Computed values

a learned potential, quasi-harmonic to first order, at constant pressure, on a structure that the potential relaxed and DFT didn't gives Ta5Ga3 (space group I4/mcm) a Cp at room temperature (MLIP) of 192.0 J/(mol K).

PBEsol, harmonic predicts that Hf2PdGe2 (space group I4/mmm) (element: Ge) has an upper bound over lower bound of the lowest phononic bandgap from DFT-PBEsol (taken as 1 without a gap) of 1, a ZPE (PBEsol) of 23.9 meV/atom, a vibrational entropy at 298 K (PBEsol) of 206.5 J/(mol K), a Ge-projected mean phonon frequency from PBEsol of 191 1/cm, a PBEsol ⟨F⟩ of Ge of 177 N/m and a single-axis r.m.s. vibration amplitude of germanium at 0 K calculated with the PBEsol functional of 0.0382 Å.

DFT-PBEsol gives NaSnP (space group P63mc) an entropy (298.15 K) of 110.49 J/(mol K).

PET-OMat, harmonic (on a structure that the potential relaxed and DFT didn't) predicts that MnIBr (space group P2221) has an edge ratio ν_high/ν_low of the lowest-lying vibrational band gap predicted by an ML potential (1 for a gapless spectrum) of 1.54, a zero-point energy from a machine-learned potential of 18.8 meV/atom, a vibrational entropy at 298 K by a learned potential of 151.2 J/(mol K) and a lattice specific heat Cv at 298 K (harmonic phonons, ML potential) of 72.6 J/(mol K).

PBEsol, harmonic, at constant volume predicts that BeS (space group P63mc) has a constant-volume heat capacity at 298 K (PBEsol, harmonic approximation) of 36.0 J/(mol K). Experimentally, BeS (F-43m) has a heat capacity of 34 J/(mol K) (298 K).

PET-MAD, harmonic (on a structure that the potential relaxed and DFT didn't) predicts that LiHgBS3 (space group Cc) has an edge ratio ν_high/ν_low of the lowest-lying vibrational band gap predicted by an ML potential (1 for a gapless spectrum) of 1.13, a zero-point energy from a machine-learned potential of 55.0 meV/atom, a vibrational entropy at 298 K by a learned potential of 173.4 J/(mol K) and a lattice specific heat Cv at 298 K (harmonic phonons, ML potential) of 121.8 J/(mol K).

PBEsol, quasi-harmonic to first order, at constant pressure, with the electrons' part, if any gives BaPd5P3 (space group Cmcm) a molar heat capacity Cp at room temperature using the PBEsol functional of 217.8 J/(mol K).

PBEsol, harmonic gives TiVH3 (space group P4/nmm) (element: H) an upper bound over lower bound of the lowest phononic bandgap from DFT-PBEsol (taken as 1 without a gap) of 3.24, a ZPE (PBEsol) of 161.2 meV/atom, a vibrational entropy at 298 K (PBEsol) of 51.0 J/(mol K), a constant-volume heat capacity at 298 K (PBEsol, harmonic approximation) of 51.0 J/(mol K), a H-projected mean phonon frequency from PBEsol of 1282 1/cm and a single-axis r.m.s. vibration amplitude of hydrogen at 298 K calculated with the PBEsol functional of 0.127 Å.

PET-OMAD-S (machine-learned potential) predicts that ScAlN2 (space group R-3m) has an entropy (298.15 K) of 54.40 J/(mol K).

PBEsol, quasi-harmonic to first order, at constant pressure, with the electrons' part, if any predicts that ThCr2B6 (space group Immm) has a molar heat capacity Cp at room temperature using the PBEsol functional of 146.7 J/(mol K).

a learned potential, quasi-harmonic to first order, at constant pressure, on a structure that the potential relaxed and DFT didn't gives NiSi3P4 (space group I-42m) a Cp at room temperature (MLIP) of 160.8 J/(mol K).

DFT-PBEsol gives SiTiN2 (space group R-3m) an entropy (298.15 K) of 45.12 J/(mol K).

DFT-PBEsol predicts that AlGaP2 (space group P-4m2) has a mean linear expansion coefficient α at room temperature of 3.871 10⁻⁶/K, a thermodynamic Grüneisen parameter γth at room temperature of 0.575, a molar heat capacity at constant pressure and 300 K of 85.04 J/(mol K) and an entropy (298.15 K) of 95.08 J/(mol K).

PBEsol, harmonic, at constant volume predicts that chalcopyrite LiInTe2 has a constant-volume heat capacity at 298 K (PBEsol, harmonic approximation) of 93.6 J/(mol K).

PBEsol, harmonic gives Sc2HfZrN4 (space group P4/mmm) an upper bound over lower bound of the lowest phononic bandgap from DFT-PBEsol (taken as 1 without a gap) of 1.1, a ZPE (PBEsol) of 67.5 meV/atom, a vibrational entropy at 298 K (PBEsol) of 136.0 J/(mol K) and a constant-volume heat capacity at 298 K (PBEsol, harmonic approximation) of 152.0 J/(mol K).

PET-MAD, harmonic (on a structure that the potential relaxed and DFT didn't) predicts that NaNbO2 (space group P-6m2) has an edge ratio ν_high/ν_low of the lowest-lying vibrational band gap predicted by an ML potential (1 for a gapless spectrum) of 1.27, a zero-point energy from a machine-learned potential of 63.9 meV/atom, a vibrational entropy at 298 K by a learned potential of 70.0 J/(mol K) and a lattice specific heat Cv at 298 K (harmonic phonons, ML potential) of 78.4 J/(mol K).

PBEsol, harmonic gives rutile MgF2 an upper bound over lower bound of the lowest phononic bandgap from DFT-PBEsol (taken as 1 without a gap) of 1, a ZPE (PBEsol) of 58.4 meV/atom, a vibrational entropy at 298 K (PBEsol) of 58.5 J/(mol K) and a constant-volume heat capacity at 298 K (PBEsol, harmonic approximation) of 60.9 J/(mol K). As measured, it has a standard entropy of 57.2 J/(mol K) (rutile, 298 K) and a heat capacity of 61.59 J/(mol K) (298.15 K, evaluated compilation).

a learned potential, harmonic, on a structure that the potential relaxed and DFT didn't predicts that GeSb2O5 (space group P21/c) has an edge ratio ν_high/ν_low of the lowest-lying vibrational band gap predicted by an ML potential (1 for a gapless spectrum) of 1.12, a zero-point energy from a machine-learned potential of 68.3 meV/atom and a vibrational entropy at 298 K by a learned potential of 172.8 J/(mol K).

PBEsol, quasi-harmonic to first order, at constant pressure, with the electrons' part, if any gives Li3Ru6Zn2P6 (space group I4/mmm) a molar heat capacity Cp at room temperature using the PBEsol functional of 381 J/(mol K).

PBEsol, harmonic gives PaPd2Ge2 (space group I4/mmm) (element: Ge) an upper bound over lower bound of the lowest phononic bandgap from DFT-PBEsol (taken as 1 without a gap) of 1.04, a ZPE (PBEsol) of 25.9 meV/atom, a vibrational entropy at 298 K (PBEsol) of 197.5 J/(mol K), a Ge-projected mean phonon frequency from PBEsol of 184 1/cm, a PBEsol ⟨F⟩ of Ge of 170 N/m and a single-axis r.m.s. vibration amplitude of germanium at 0 K calculated with the PBEsol functional of 0.0419 Å.

PET-MAD, harmonic (on a structure that the potential relaxed and DFT didn't) predicts that HfBH (space group R-3m) has an edge ratio ν_high/ν_low of the lowest-lying vibrational band gap predicted by an ML potential (1 for a gapless spectrum) of 2.16, a zero-point energy from a machine-learned potential of 119.6 meV/atom, a vibrational entropy at 298 K by a learned potential of 42.3 J/(mol K) and a lattice specific heat Cv at 298 K (harmonic phonons, ML potential) of 39.9 J/(mol K).

PET-OMAD-S (machine-learned potential) predicts that InN (space group F-43m) has a mean linear expansion coefficient α at room temperature of 4.025 10⁻⁶/K, a thermodynamic Grüneisen parameter γth at room temperature of 0.753, a molar heat capacity at constant pressure and 300 K of 39.36 J/(mol K) and an entropy (298.15 K) of 46.16 J/(mol K). Experimentally, InN (P63mc) has a standard entropy of 44 J/(mol K) (298 K). Experimentally, InN (wurtzite, P63mc) has a linear thermal expansion coefficient of 3.8 10⁻⁶/K (298 K) and a heat capacity of 41.22 J/(mol K).

PBEsol, quasi-harmonic to first order, at constant pressure, with the electrons' part, if any gives Na2CuAlP2 (space group Ibam) a molar heat capacity Cp at room temperature using the PBEsol functional of 140.4 J/(mol K).

PBEsol, quasi-harmonic to first order, at constant pressure, with the electrons' part, if any predicts that PbLu2Se4 (space group Cmc21) has a molar heat capacity Cp at room temperature using the PBEsol functional of 172.2 J/(mol K).